First-principles data

Formula & Symmetry & System & Method & Remark & Result & experiment \\
\hline
YAgTe2 & P-421m & - & r²SCAN+rVV10 & - & highest mode slope 7.3 cm-1/GPa; highest mode Gruneisen parameter 2.10; least Gruneisen parameter of modes from 50 cm-1 1.0; bulk modulus 47 GPa & - \\
TaAu5 & C2/m, monoclinic & - & CHGNet 0.3.0 (machine-learned potential) & doubtful: it relaxed to a cell whose proportions differ from the given one's by over 8% & lowest optical phonon at the zone centre (negative if imaginary) 21.26 cm⁻¹ & - \\
Co3Ni2Rh2 & C2/m, monoclinic & - & r²SCAN & - & site moments (Ni) 0.87 μB; site moments (Rh) 0.91 μB & - \\
tetradymite-type Bi2Te2Se & - & interstitial H atom & HSE06 & - & transition level above valence band (+1/0) 0.71 eV; transition level below conduction band (+1/0) 0.00 eV & - \\
ZnTaO3F & P-1, triclinic & interstitial H atom, in the growth that favours it most & r²SCAN with HSE06 band edges & - & formation energy with Fermi level in mid gap 0.47 eV & - \\
2H-WSe2 & - & substitutional P impurity at the Se site paired with a W vacancy defect & HSE06 & P_Se–v_W(-3) may not be converged; P_Se–v_W can rearrange into a lower defect; another spin is within 0.1 eV & net spin moment (charge -3) 0 μB & - \\
CsHgBr2F & P2_1/m, monoclinic & - & r²SCAN+rVV10 & - & electron mass (along b) 0.38 m_e; electron mass (along [101]) 0.46 m_e; electron mass (at 6° from [10−1]) 0.72 m_e & - \\
AgPF6 & Fm-3m & - & HSE06 & - & theoretical least direct gap 5.47 eV & - \\
B3 BeSe & - & - & r²SCAN+D3(BJ) & - & mean electronic relative permittivity 5.591; long-wavelength refractive index (mean over directions) 2.365; birefringence (extraordinary less ordinary index) 0.000 & electronic permittivity = 6.1 \\
Ti4Ru & R-3m, rhombohedral & - & r²SCAN & - & mean Bader basin volume (Ti) 12.9 Å³; mean Bader basin volume (Ru) 28.0 Å³ & - \\
Sr4PtO6 & R-3c, rhombohedral & at 300 K & r²SCAN & - & frequency below which heat is carried (50%) 62 cm-1; frequency below which heat is carried (90%) 162 cm-1 & - \\
La2AuZnGe2 & Pmm2, orthorhombic & - & r²SCAN & - & mean Bader basin volume (La) 23.1 Å³; mean Bader basin volume (Au) 27.0 Å³; mean Bader basin volume (Zn) 19.9 Å³; mean Bader basin volume (Ge) 24.7 Å³ & - \\